Computed values

Formula	Symmetry	Theory	Result	experiment
alpha-VO(HPO$_4$)·2H$_2$O	-	r2SCAN+U+rVV10	slope of E$_g$ versus pressure -46.5 meV/GPa; calculated ∂E$_g$/∂(ln V) 1.63 eV; calculated rate of change of the minimum vertical gap with the natural logarithm of volume 1.63 eV; relative change in magnetic moment per unit volumetric strain, (dM/M)/(dV/V) 0.15; bulk modulus B 35.0 GPa	-
CaCo$_2$(PO$_4$)$_2$	C2/c, no. 15	r2SCAN+U	slope of E$_g$ versus pressure -17.0 meV/GPa; calculated ∂E$_g$/∂(ln V) 1.50 eV; calculated rate of change of the minimum vertical gap with the natural logarithm of volume 1.24 eV; relative change in magnetic moment per unit volumetric strain, (dM/M)/(dV/V) 0.03; bulk modulus B 88.1 GPa	-
CrW$_2$TeO$_{12}$	P1, no. 1	r2SCAN	slope of E$_g$ versus pressure 48.4 meV/GPa; calculated ∂E$_g$/∂(ln V) -2.78 eV; bulk modulus B 57.3 GPa	-
zircon-type europium orthovanadate	-	r2SCAN	slope of E$_g$ versus pressure 15.7 meV/GPa; calculated ∂E$_g$/∂(ln V) -1.89 eV; calculated rate of change of the minimum vertical gap with the natural logarithm of volume -2.09 eV; relative change in magnetic moment per unit volumetric strain, (dM/M)/(dV/V) 0.16; bulk modulus B 121 GPa	bulk modulus = 119 GPa (powder, high-pressure X-ray diffraction in methanol-ethanol-water)